Computed values

1. Hf$_{2}$CrK$_{2}$S$_{6}$ (C2/m, #12): r2SCAN m$_{e}$* (3° from [100]) 1.3 m0, electron effective mass m$_{e}$* along the b direction 1.5 m0, m$_{e}$* at 3° from the ab-plane normal 13 m0
2. GaLa$_{2}$Sb (Cmcm, #63): r2SCAN+rVV10 reflectance at a wavelength of 450 nm 43 %, reflectance at a wavelength of 550 nm 41 %, reflectance at a wavelength of 633 nm 44 %, reflectance at a wavelength of 650 nm 43 %
3. RaOHBr (Pnma, #62): r2SCAN computed band gap E$_{g}$ 4.6 eV
4. V$_{5}$Ti$_{2}$Li$_{5}$O$_{12}$ (P1, #1): r2SCAN+U formation energy relative to the convex hull 3 meV per atom, D$_{calc}$ 4.39 g cm⁻³
5. Ni$_{4}$CaO$_{8}$ (R-3m, #166), ε_[0001] = -0.5%, uniaxial: PBEsol lowest ω$_{opt}$(Γ) (< 0 if imaginary) 139.2 1/cm
6. B2 HoMg (110) on a tetragonal CuAlS$_{2}$ (110) substrate: r2SCAN+rVV10 (remark: this method failed a lab check: work of separation) ideal work of separation (W$_{sep}$) 2.04 J/m²
7. Y2NBr2Cl (C2/m): HSE06 computed band gap E$_{g}$ 2.9 eV
8. tetragonal CdSiAs$_{2}$ (101) on a cubic GeTe (100) substrate: r2SCAN+rVV10 ideal work of separation (W$_{sep}$) 0.390 J/m², shortest distance across the interface 2.54 Å, interfacial dipole shift -0.0606 eV
9. cubic Laves phase PrPt$_{2}$ (110) on a cubic ScPdSb (110) substrate: r2SCAN+rVV10 (remark: this method failed a lab check: work of separation) ideal work of separation (W$_{sep}$) 2.44 J/m²
10. Re$_{2}$WB (Cmcm, #63): r2SCAN width of the hyperbolic energy window 0.00 eV, chroma 5, L* value 79.7, a* (+ red, − green) 1, b* component in CIE L*a*b* color space 5, minimum plasma frequency over polarization directions 3.82 eV
11. CoFeZrSc (P4mm, #99): r2SCAN reflectance at a wavelength of 450 nm 50 %, reflectance at a wavelength of 550 nm 48 %, reflectance at a wavelength of 633 nm 54 %, reflectance at a wavelength of 650 nm 55 %
12. Mo$_{3}$LiN$_{4}$ (R3m, #160): r2SCAN, harmonic lowest zone-center optical phonon frequency from r2SCAN (imaginary modes shown as negative) 95 1/cm, highest Γ-point phonon frequency without LO-TO splitting (r2SCAN) 733 1/cm, DFT (r2SCAN) frequency of the lowest-lying period-doubling lattice mode (imaginary taken as negative) 36 1/cm, softest unstable phonon frequency calculated with the r2SCAN functional (negative, or 0 if there is none) 0 1/cm, maximum phonon frequency (r2SCAN) 733 1/cm, mean vibrational frequency from the r²SCAN functional 407 1/cm
13. Ag$_{2}$BaGeSe$_{4}$ (I222, #23), H$_{i}$: HSE06 (remark: further charges may be stable) (1+/1-) transition level above the valence band 0.13 eV, (1+/1-) transition level below the conduction band 0.80 eV
14. ZnCr2Te4 (Fd-3m): r2SCAN+rVV10 volume per atom 26 Å^3/atom
15. WCu$_{2}$Te$_{4}$ (P-42m, #111): r2SCAN+rVV10 shifted to the HSE06 gap real part of the refractive index at 589 nm with the electric field perpendicular to c 4.71, index of refraction along c at a wavelength of 589 nm 4.26
16. SnPbSe$_{3}$ (P4/mbm, #127): rSCAN volume per atom 28 Å^3/atom
17. Rb6Au2O (P21/c): r2SCAN total spin magnetization with SOC 0.48 μB per formula unit
18. Mg2MnAl3S8 (R-3m), at 600 K: r2SCAN (remark: metallic, and in good metals electrons carry most of the heat; the lattice part leaves out scattering by electrons, so may be too high) phonon thermal conductivity in the a direction inside one 100 nm grain 2.6 W m⁻¹ K⁻¹, κ$_{L}$ along b in a single 100 nm grain 2.6 W m⁻¹ K⁻¹, κ$_{L}$ ∥ c (within one 100 nm grain) 2.4 W m⁻¹ K⁻¹
19. Ga$_{2}$O$_{3}$ (100) (Pbcn, #60), slab thickness = 3.7 Å: vdW-DF-cx CBM depth below vacuum 4.7 eV [expt.: Ga2O3 (C2/m): surface electron affinity = 4 eV (single crystal, (100) face, photoemission spectroscopy)]
20. SnCaK$_{2}$Se$_{4}$ (I-42m, #121): r2SCAN+rVV10 volume per atom 29 Å^3/atom
21. ZnHf$_{2}$N (11-20) (R-3m, #166), slab thickness = 4.8 Å: HSE06 computed band gap E$_{g}$ 0.0 eV
22. L21 InCu$_{2}$Sc: LDA+U volume per atom 15 Å^3/atom [expt.: volume = 16.09 Å³/atom (diffraction)]
23. Zr$_{2}$Gd$_{2}$O$_{5}$Se$_{2}$ (I4/mmm, #139): r2SCAN in-plane (ab) electron effective mass 0.67 m0
24. orthorhombic CrB, sheared by +1.2% between the [100] and [010] axes: WC computed band gap E$_{g}$ 0.0 eV [expt.: unstrained CrB (orthorhombic, Bf type, Cmcm): band gap = 0 eV (metallic, no gap)]